First-principles data

| formula | symmetry | system | functional | remark | result | expt. |
|---|---|---|---|---|---|---|
| CsAgCdTe2 | I-4m2 | - | GGA-PBEsol | doubtful | average electronic part of the relative permittivity 7.515; n_∞ (orientational average) 2.741 | - |
| LuScAu2O6 | P2/m | using the ScGaAu2O6 cell parameters | GGA-PBEsol | doubtful | average electronic part of the relative permittivity 7.093; n_∞ (orientational average) 2.663 | - |
| zinc blende BeSe | - | pressure: 5 GPa | SOGGA11 | - | average electronic part of the relative permittivity 6.294; n_∞ (orientational average) 2.509; n_e − n_o 0.000 | BeSe (F-43m) at ambient pressure: electronic permittivity 6.1 |
| Li3TlI4 | Cmmm | - | r2SCAN+D3(BJ) | - | average electronic part of the relative permittivity 4.340; n_∞ (orientational average) 2.083 | - |